DFT results

[r²SCANh] α′-V2NaO5: volume = 12.1 Å³ per atom [measured: volume = 12.12 Å³/atom (diffraction)]